DFT results

Formula & Space group & Functional & Remark & Result & measured \\
\hline
BrF5Fe2 & Imm2 & r2SCAN+rVV10 & - & largest atomic moment 3.90 μB; magnetisation 0.00 T; lead of parallel spins over the best other order -181 meV per magnetic atom & - \\
CsCl-type PdYb & - & r2SCAN+rVV10 & the magnetic order is undecided & largest atomic moment 0.34 μB; magnetisation 0.00 T; size of the spin polarisation at Fermi level 0.0 %; lead of parallel spins over the best other order -1 meV per magnetic atom & - \\
Rb3Ni6S8 & Amm2 & r2SCAN+rVV10 & the magnetic order is undecided & largest atomic moment 0.13 μB; magnetisation 0.03 T; size of the spin polarisation at Fermi level 74 %; lead of parallel spins over the best other order 0.0 meV per magnetic atom & - \\
Fe3MgO10P2 & P2_1/c & r2SCAN+U & - & largest atomic moment 3.90 μB; magnetisation 0.00 T; lead of parallel spins over the best other order -89 meV per magnetic atom & - \\
sodium copper iron oxide (NaCu4FeO8) & F-43m & r2SCAN meta-GGA & - & largest atomic moment 3.58 μB; magnetisation 0.24 T; lead of parallel spins over the best other order -123 meV per magnetic atom & - \\
sodium manganese chloride (Na3Mn2Cl8) & C2/c & HSE06 hybrid DFT & - & largest atomic moment 4.41 μB; magnetisation 0.00 T; lead of parallel spins over the best other order -11 meV per magnetic atom & - \\
lead manganese oxide (PbMn2O3) & C2/c & r2SCAN+U & - & largest atomic moment 3.92 μB; magnetisation 0.00 T; lead of parallel spins over the best other order -97 meV per magnetic atom & - \\
Cr2SbAsO6 & R3 & r2SCAN+rVV10 & - & largest atomic moment 2.32 μB; magnetisation 0.00 T; lead of parallel spins over the best other order -101 meV per magnetic atom & - \\
nickel chromium oxide (NiCr2O6) & P4_2/mnm & r2SCAN+U & - & largest atomic moment 1.53 μB; magnetisation 0.55 T; size of the spin polarisation at Fermi level 100 % & - \\
uranium osmium silicide (UOs2Si2) & I4/mmm & r2SCAN meta-GGA & - & largest atomic moment 2.14 μB; magnetisation 0.00 T; size of the spin polarisation at Fermi level 0.0 %; lead of parallel spins over the best other order -5 meV per magnetic atom & - \\
Ba3Co3O8 & C2/c & r2SCAN+U & - & largest atomic moment 2.90 μB; magnetisation 0.39 T; lead of parallel spins over the best other order -181 meV per magnetic atom & - \\
cesium cobalt iron oxide (Cs3CoFeO5) & Pm & r2SCAN+U & - & largest atomic moment 3.50 μB; magnetisation 0.00 T; lead of parallel spins over the best other order -368 meV per magnetic atom & - \\
FeCrO4 & Cmmm & r2SCAN+U & - & largest atomic moment 3.84 μB; magnetisation 0.00 T; size of the spin polarisation at Fermi level 0.0 %; lead of parallel spins over the best other order -33.1 meV per magnetic atom & - \\
D03-ordered CoFe3 & - & r2SCAN meta-GGA & - & largest atomic moment 2.87 μB; magnetisation 2.48 T; size of the spin polarisation at Fermi level 21 %; lead of parallel spins over the best other order 309 meV per magnetic atom & CoFe3 (phase not stated): saturation magnetisation = 2.504 T (298 K) \\
U3ON2 & C2/m & r2SCAN meta-GGA & - & largest atomic moment 1.80 μB; magnetisation 0.00 T; size of the spin polarisation at Fermi level 0.0 %; lead of parallel spins over the best other order -28 meV per magnetic atom & - \\
Lu3YB4 & P-6m2 & r2SCAN meta-GGA & the magnetic order is undecided & largest atomic moment 0.30 μB; magnetisation 0.06 T; size of the spin polarisation at Fermi level 7 %; lead of parallel spins over the best other order 2 meV per magnetic atom & - \\
chromium protactinium fluoride (CrPaF7) & Imma & r2SCAN+U & the magnetic order is undecided & largest atomic moment 2.60 μB; magnetisation 0.00 T; size of the spin polarisation at Fermi level 0.0 %; lead of parallel spins over the best other order 0.0 meV per magnetic atom & - \\
bismuth copper chromium oxide (BiCuCr2O6) & Imm2 & r2SCAN meta-GGA & - & largest atomic moment 2.09 μB; magnetisation 0.45 T; size of the spin polarisation at Fermi level 100 %; lead of parallel spins over the best other order 57 meV per magnetic atom & - \\
platinum rhodium oxide (PtRhO4) & P2/m & r2SCAN meta-GGA & the magnetic order is undecided & largest atomic moment 0.38 μB; magnetisation 0.18 T; size of the spin polarisation at Fermi level 87 %; lead of parallel spins over the best other order 1 meV per magnetic atom & - \\
CrF3 (chromium trifluoride) & P6_3/mmc & DFT (PBE) & - & largest atomic moment 2.31 μB; magnetisation 0.00 T; lead of parallel spins over the best other order -83 meV per magnetic atom & CrF3 (R-3c): ordered moment = 3 μB (for Cr, 4.2 K) \\
EuH2Si & Pnma & r2SCAN meta-GGA & - & largest atomic moment 6.56 μB; magnetisation 0.00 T; size of the spin polarisation at Fermi level 0.0 %; lead of parallel spins over the best other order -7 meV per magnetic atom & - \\
rubidium manganese bromide (Rb3Mn2Br7) & P6_3 & r2SCAN meta-GGA & the magnetic order is undecided & largest atomic moment 4.50 μB; magnetisation 0.00 T; lead of parallel spins over the best other order -11 meV per magnetic atom & - \\
Na2CoCl4 (sodium tetrachlorocobaltate(II)) & Fd-3m & r2SCAN+U & - & largest atomic moment 2.62 μB; magnetisation 0.00 T; lead of parallel spins over the best other order -1 meV per magnetic atom & - \\
NaMnO2 (sodium manganese(III) oxide) & P2_1/c & r2SCAN+U & - & largest atomic moment 3.33 μB; magnetisation 0.00 T; lead of parallel spins over the best other order -21.7 meV per magnetic atom & NaMnO2 (C2/m): ordered moment = 2.92 μB (for Mn, neutron powder diffraction) \\